hexagonal Li2O2: theory against experiment

Highest zone-center phonon (calculated without LO-TO splitting)
- calculated, r²SCANh: 876 cm⁻¹
- calculated, PET-OMAD-S (machine-learned potential): 815.1 cm⁻¹
- calculated, r2SCAN: 835 cm⁻¹
- calculated, PBE0: 909 cm⁻¹
- calculated, LDA: 848.4 cm⁻¹
- calculated, PBEsol: 828.8 cm⁻¹
- calculated, PBE: 799 cm⁻¹
- calculated, r²SCAN+D3(BJ)-ATM: 841.9 cm⁻¹
- calculated, HSE06: 908 cm⁻¹
- measured: 788 cm⁻¹ (powder, Raman)
- measured: 790 cm⁻¹ (powder, Raman)

Entropy at 300 K
- calculated, PBEsol: 30.08 J/(K mol LiO)
- calculated, PET-OMAD-S (machine-learned potential): 30.06 J/(K mol LiO)
- measured: 56 J/(mol K) for Li2O2 (standard entropy, 298 K)

Formation energy
- calculated, the RPA on formation and cohesion (on r²SCAN's orbitals): -1.604 eV/atom
- calculated, PBE0: -1.435 eV/atom
- calculated, PBE: -1.444 eV/atom
- calculated, HSEsol: -1.477 eV/atom
- calculated, r2SCAN: -1.528 eV/atom
- calculated, rev-vdW-DF2: -1.554 eV/atom
- calculated, r²SCAN+U: -1.602 eV/atom
- calculated, PBEsol: -1.49 eV/atom
- calculated, HSE06: -1.425 eV/atom
- calculated, r²SCAN+rVV10: -1.566 eV/atom
- calculated, LDA: -1.736 eV/atom
- calculated, SevenNet-l3i5 (machine-learned potential): -1.409 eV/atom
- calculated, r²SCAN+U+rVV10: -1.592 eV/atom
- calculated, r²SCANh: -1.524 eV/atom
- measured: -634.3 kJ/mol, or -1.644 eV/atom (formation enthalpy, 298.15 K)
- measured: -633 kJ/mol, or -1.64 eV/atom (formation enthalpy, 298 K)
- measured: -640 kJ/mol, or -1.66 eV/atom (formation enthalpy)
- measured: -634.3 kJ/mol, or -1.6435 eV/atom (formation enthalpy, 298 K)